First-principles data

Formula, Symmetry, Case, Method, Result, lab value
MgBeSn2As4, I-4, -, PET-OMAD-S (machine-learned potential), softest optical mode frequency at q = 0 (negative if unstable) 63.11 cm⁻¹; mean linear thermal expansivity at 300 K 4.517 ppm/°C; mode-averaged Grüneisen parameter at T = 300 K 0.491; isobaric heat capacity Cp at T = 300 K 181.52 J/(mol K); standard entropy at 298.15 K 263.84 J/(mol K), -
SiGe, Pmma, -, DFT (r2SCAN), softest optical mode frequency at q = 0 (negative if unstable) 108.7 cm⁻¹; mean linear thermal expansivity at 300 K 4.245 ppm/°C; mode-averaged Grüneisen parameter at T = 300 K 0.647; isobaric heat capacity Cp at T = 300 K 42.90 J/(mol K); standard entropy at 298.15 K 49.34 J/(mol K), -
MoAs2, C2/m, at 5 GPa, DFT (PBEsol), softest optical mode frequency at q = 0 (negative if unstable) 144.3 cm⁻¹; mean linear thermal expansivity at 300 K 6.656 ppm/°C; mode-averaged Grüneisen parameter at T = 300 K 1.489; isobaric heat capacity Cp at T = 300 K 70.14 J/(mol K); standard entropy at 298.15 K 84.36 J/(mol K), -
SrLuAgSe3, Cmcm, -, DFT (PBEsol), softest optical mode frequency at q = 0 (negative if unstable) 36.78 cm⁻¹; mean linear thermal expansivity at 300 K 17.37 ppm/°C; mode-averaged Grüneisen parameter at T = 300 K 1.626; isobaric heat capacity Cp at T = 300 K 148.98 J/(mol K); standard entropy at 298.15 K 256.56 J/(mol K), -
TiN, Pm-3m, -, DFT (PBEsol), softest optical mode frequency at q = 0 (negative if unstable) 194.4 cm⁻¹; mean linear thermal expansivity at 300 K 7.809 ppm/°C; mode-averaged Grüneisen parameter at T = 300 K 1.719; isobaric heat capacity Cp at T = 300 K 41.98 J/(mol K); standard entropy at 298.15 K 39.00 J/(mol K), "TiN (Fm-3m): linear thermal expansion coefficient = 9.35 10⁻⁶/K (298 to 1373 K); TiN (NaCl type, Fm-3m): standard entropy = 7.24 cal/(mol K) (298 K); TiN (rock-salt, Fm-3m): heat capacity = 37.07 J/(mol K) (298 K)"
V2Ru, I4/mmm, -, PET-OMAD-S (machine-learned potential), softest optical mode frequency at q = 0 (negative if unstable) 194.0 cm⁻¹; mean linear thermal expansivity at 300 K 6.679 ppm/°C; CTE perpendicular to c at 300 K 8.023 ppm/°C; c-axis coefficient of thermal expansion (CTE) at 300 K 3.993 ppm/°C; mode-averaged Grüneisen parameter at T = 300 K 1.601; isobaric heat capacity Cp at T = 300 K 68.40 J/(mol K), -
CuInSe2, R3m, -, DFT (PBEsol), softest optical mode frequency at q = 0 (negative if unstable) 32.75 cm⁻¹; mean linear thermal expansivity at 300 K 7.708 ppm/°C; mode-averaged Grüneisen parameter at T = 300 K 0.828; isobaric heat capacity Cp at T = 300 K 96.68 J/(mol K); standard entropy at 298.15 K 160.76 J/(mol K), "CuInSe2 (I-42d): linear thermal expansion coefficient = 6.6 10⁻⁶/K, standard entropy = 158.2 J/(mol K) (298.15 K, adiabatic calorimetry)"
TiSi5C6, P3m1, -, DFT (PBEsol), softest optical mode frequency at q = 0 (negative if unstable) 88.32 cm⁻¹; mean linear thermal expansivity at 300 K 1.602 ppm/°C; mode-averaged Grüneisen parameter at T = 300 K 0.448; isobaric heat capacity Cp at T = 300 K 174.8 J/(mol K); standard entropy at 298.15 K 135.1 J/(mol K), -
cubic perovskite CsMgCl3, Pm-3m, -, DFT (r2SCAN), softest optical mode frequency at q = 0 (negative if unstable) 85.15 cm⁻¹; mean linear thermal expansivity at 300 K 25.18 ppm/°C; mode-averaged Grüneisen parameter at T = 300 K 1.823; isobaric heat capacity Cp at T = 300 K 123.80 J/(mol K); standard entropy at 298.15 K 188.10 J/(mol K), -
HfSiO4, I41/amd, -, DFT (PBEsol), softest optical mode frequency at q = 0 (negative if unstable) 135.6 cm⁻¹; mean linear thermal expansivity at 300 K 2.752 ppm/°C; mode-averaged Grüneisen parameter at T = 300 K 0.737; isobaric heat capacity Cp at T = 300 K 100.98 J/(mol K); standard entropy at 298.15 K 91.20 J/(mol K), "linear thermal expansion coefficient = 3.6 10⁻⁶/K (298 to 1573 K, XRD)"
Ba2HfTaO6, Fm-3m, -, DFT (r2SCAN), softest optical mode frequency at q = 0 (negative if unstable) 115.0 cm⁻¹; mean linear thermal expansivity at 300 K 6.301 ppm/°C; mode-averaged Grüneisen parameter at T = 300 K 1.439; isobaric heat capacity Cp at T = 300 K 208.5 J/(mol K); standard entropy at 298.15 K 236.5 J/(mol K), -
Ba4SSe3, P4/mmm, -, DFT (r2SCAN), softest optical mode frequency at q = 0 (negative if unstable) 40.67 cm⁻¹; mean linear thermal expansivity at 300 K 13.60 ppm/°C; CTE perpendicular to c at 300 K 14.14 ppm/°C; c-axis coefficient of thermal expansion (CTE) at 300 K 12.52 ppm/°C; mode-averaged Grüneisen parameter at T = 300 K 1.447; isobaric heat capacity Cp at T = 300 K 198.48 J/(mol K), -
In2Al2PBi3, P-4m2, -, DFT (r2SCAN), softest optical mode frequency at q = 0 (negative if unstable) 31.79 cm⁻¹; mean linear thermal expansivity at 300 K 5.805 ppm/°C; mode-averaged Grüneisen parameter at T = 300 K 0.659; isobaric heat capacity Cp at T = 300 K 188.24 J/(mol K); standard entropy at 298.15 K 316.48 J/(mol K), -
Mg3Ga, Pm-3m, -, DFT (r2SCAN), softest optical mode frequency at q = 0 (negative if unstable) 143.5 cm⁻¹; mean linear thermal expansivity at 300 K 23.48 ppm/°C; mode-averaged Grüneisen parameter at T = 300 K 1.719; isobaric heat capacity Cp at T = 300 K 98.24 J/(mol K); standard entropy at 298.15 K 133.52 J/(mol K), -
InAlS2, I4/mcm, -, PET-OMAD-S (machine-learned potential), softest optical mode frequency at q = 0 (negative if unstable) 24.76 cm⁻¹; mean linear thermal expansivity at 300 K 17.33 ppm/°C; CTE perpendicular to c at 300 K 20.51 ppm/°C; c-axis coefficient of thermal expansion (CTE) at 300 K 10.96 ppm/°C; mode-averaged Grüneisen parameter at T = 300 K 1.114; isobaric heat capacity Cp at T = 300 K 90.36 J/(mol K), -
LaVO4, Pban, -, DFT (r2SCAN), softest optical mode frequency at q = 0 (negative if unstable) 93.20 cm⁻¹; isobaric heat capacity Cp at T = 300 K 114.18 J/(mol K); standard entropy at 298.15 K 122.04 J/(mol K), -
Hf3SnO8, P-43m, -, DFT (r2SCAN), softest optical mode frequency at q = 0 (negative if unstable) 113.2 cm⁻¹; mean linear thermal expansivity at 300 K 7.122 ppm/°C; mode-averaged Grüneisen parameter at T = 300 K 1.839; isobaric heat capacity Cp at T = 300 K 227.6 J/(mol K); standard entropy at 298.15 K 230.8 J/(mol K), "Hf3SnO8 (alloy, Pbcn): linear thermal expansion coefficient = 4 10⁻⁶/K (303 to 1073 K, approximate mean over 30 to 800 degC)"
Zr4CN3, Pmmm, -, PET-OMAD-S (machine-learned potential), softest optical mode frequency at q = 0 (negative if unstable) 145.1 cm⁻¹; mean linear thermal expansivity at 300 K 6.206 ppm/°C; mode-averaged Grüneisen parameter at T = 300 K 1.613; isobaric heat capacity Cp at T = 300 K 156.32 J/(mol K); standard entropy at 298.15 K 147.20 J/(mol K), -
Sr2NF, R-3m, -, PET-OMAD-S (machine-learned potential), softest optical mode frequency at q = 0 (negative if unstable) 105.1 cm⁻¹; mean linear thermal expansivity at 300 K 30.77 ppm/°C; CTE perpendicular to c at 300 K 24.95 ppm/°C; c-axis coefficient of thermal expansion (CTE) at 300 K 42.42 ppm/°C; mode-averaged Grüneisen parameter at T = 300 K 2.410; isobaric heat capacity Cp at T = 300 K 97.64 J/(mol K), -
FeAs2, Pnnm, -, DFT (PBEsol), softest optical mode frequency at q = 0 (negative if unstable) 128.5 cm⁻¹; mean linear thermal expansivity at 300 K 7.620 ppm/°C; mode-averaged Grüneisen parameter at T = 300 K 1.428; isobaric heat capacity Cp at T = 300 K 67.92 J/(mol K); standard entropy at 298.15 K 76.05 J/(mol K), "heat capacity = 70.83 J/(mol K) (loellingite, 298 K), standard entropy = 80.1 J/(mol K) (298.15 K, evaluated compilation)"
Sc3Y2N5, Immm, -, PET-OMAD-S (machine-learned potential), softest optical mode frequency at q = 0 (negative if unstable) 135.8 cm⁻¹; mean linear thermal expansivity at 300 K 9.217 ppm/°C; mode-averaged Grüneisen parameter at T = 300 K 1.888; isobaric heat capacity Cp at T = 300 K 201.5 J/(mol K); standard entropy at 298.15 K 184.6 J/(mol K), -
TiNiSi2, P4/nmm, -, DFT (r2SCAN), softest optical mode frequency at q = 0 (negative if unstable) 155.9 cm⁻¹; mean linear thermal expansivity at 300 K 9.581 ppm/°C; mode-averaged Grüneisen parameter at T = 300 K 1.446; isobaric heat capacity Cp at T = 300 K 89.56 J/(mol K); standard entropy at 298.15 K 90.40 J/(mol K), -
RhBiS, P213, -, DFT (PBEsol), softest optical mode frequency at q = 0 (negative if unstable) 77.92 cm⁻¹; mean linear thermal expansivity at 300 K 7.957 ppm/°C; mode-averaged Grüneisen parameter at T = 300 K 1.545; isobaric heat capacity Cp at T = 300 K 69.84 J/(mol K); standard entropy at 298.15 K 93.75 J/(mol K), -
MoAl5, P6322, -, DFT (PBEsol), softest optical mode frequency at q = 0 (negative if unstable) 148.6 cm⁻¹; mean linear thermal expansivity at 300 K 10.32 ppm/°C; CTE perpendicular to c at 300 K 10.79 ppm/°C; c-axis coefficient of thermal expansion (CTE) at 300 K 9.401 ppm/°C; mode-averaged Grüneisen parameter at T = 300 K 1.627; isobaric heat capacity Cp at T = 300 K 134.28 J/(mol K), -
magnesite (MgCO3), R-3c, at p = 5 GPa, DFT (PBEsol), softest optical mode frequency at q = 0 (negative if unstable) 222.8 cm⁻¹; mean linear thermal expansivity at 300 K 8.619 ppm/°C; mode-averaged Grüneisen parameter at T = 300 K 1.243; isobaric heat capacity Cp at T = 300 K 74.55 J/(mol K); standard entropy at 298.15 K 61.55 J/(mol K), "MgCO3 (R-3c) at ambient pressure: Grüneisen parameter = 1.35 (single crystal, 298 K, thermodynamic, with Hill average bulk modulus), heat capacity = 75.52 J/(mol K) (298 K); MgCO3 (calcite, R-3c) at ambient pressure: linear thermal expansion coefficient = 11 10⁻⁶/K (single value for anisotropic crystal); MgCO3 (trigonal, R-3c) at ambient pressure: standard entropy = 66 J/(mol K)"
BaTiN2, P4/nmm, -, DFT (PBEsol), softest optical mode frequency at q = 0 (negative if unstable) 80.30 cm⁻¹; mean linear thermal expansivity at 300 K 8.166 ppm/°C; mode-averaged Grüneisen parameter at T = 300 K 1.260; isobaric heat capacity Cp at T = 300 K 79.80 J/(mol K); standard entropy at 298.15 K 90.48 J/(mol K), -
In4PAs2Sb, I-4, -, DFT (r2SCAN), softest optical mode frequency at q = 0 (negative if unstable) 52.36 cm⁻¹; mean linear thermal expansivity at 300 K 5.170 ppm/°C; mode-averaged Grüneisen parameter at T = 300 K 0.647; isobaric heat capacity Cp at T = 300 K 189.44 J/(mol K); standard entropy at 298.15 K 304.16 J/(mol K), -
LaMo2Si2C, P4/mmm, -, PET-OMAD-S (machine-learned potential), softest optical mode frequency at q = 0 (negative if unstable) 112.8 cm⁻¹; mean linear thermal expansivity at 300 K 8.906 ppm/°C; mode-averaged Grüneisen parameter at T = 300 K 1.891; isobaric heat capacity Cp at T = 300 K 130.68 J/(mol K); standard entropy at 298.15 K 152.76 J/(mol K), -
CuInTe2, R3m, -, PET-OMAD-S (machine-learned potential), softest optical mode frequency at q = 0 (negative if unstable) 27.16 cm⁻¹; mean linear thermal expansivity at 300 K 8.558 ppm/°C; CTE perpendicular to c at 300 K 1.343 ppm/°C; c-axis coefficient of thermal expansion (CTE) at 300 K 22.99 ppm/°C; mode-averaged Grüneisen parameter at T = 300 K 0.877; isobaric heat capacity Cp at T = 300 K 97.52 J/(mol K), "CuInTe2 (I-42d): linear thermal expansion coefficient = 7.1 10⁻⁶/K; CuInTe2 (chalcopyrite, I-42d): linear thermal expansion coefficient = 7.1 10⁻⁶/K (300 K)"
WNi2, Immm, -, DFT (r2SCAN), softest optical mode frequency at q = 0 (negative if unstable) 141.0 cm⁻¹; mean linear thermal expansivity at 300 K 7.554 ppm/°C; mode-averaged Grüneisen parameter at T = 300 K 1.922; isobaric heat capacity Cp at T = 300 K 71.79 J/(mol K); standard entropy at 298.15 K 90.69 J/(mol K), -
NbS, P-6m2, -, DFT (PBEsol), softest optical mode frequency at q = 0 (negative if unstable) 364.8 cm⁻¹; mean linear thermal expansivity at 300 K 7.351 ppm/°C; CTE perpendicular to c at 300 K 5.316 ppm/°C; c-axis coefficient of thermal expansion (CTE) at 300 K 11.42 ppm/°C; mode-averaged Grüneisen parameter at T = 300 K 1.781; isobaric heat capacity Cp at T = 300 K 44.96 J/(mol K), -
B3P2Bi, P3m1, -, PET-OMAD-S (machine-learned potential), softest optical mode frequency at q = 0 (negative if unstable) 52.25 cm⁻¹; mean linear thermal expansivity at 300 K 3.454 ppm/°C; mode-averaged Grüneisen parameter at T = 300 K 0.673; isobaric heat capacity Cp at T = 300 K 102.06 J/(mol K); standard entropy at 298.15 K 103.08 J/(mol K), -